[r²SCAN] Al, (110) in-plane biaxial strain of +1%, no out-of-plane cell relaxation: mean density of states in a window of roughly ±0.2 eV centred on EF = 0.373 states/eV per atom, mean Fermi speed = 14.94 10⁵ m/s, direction-averaged Drude plasma frequency = 12.38 eV, product of resistivity and electron mean free path, averaged over directions = 5.302 10⁻¹⁶ Ω m², strain energy per atom = 2.076 meV per atom, average of the two in-plane principal stresses (tension taken as positive) = 2.111 GPa [experimental value: unstrained Al (Fm-3m): plasma energy = 15 eV, product of resistivity and mean free path = 7.6 10⁻¹⁶ Ω m² (single crystal, by Fuchs' model, residual resistivity against thickness)]
[r²SCAN] W: electrical resistivity at 300 K = 5.1 micro-ohm cm [experimental value: resistivity = 5.65 μΩ cm (bcc, 293 K)]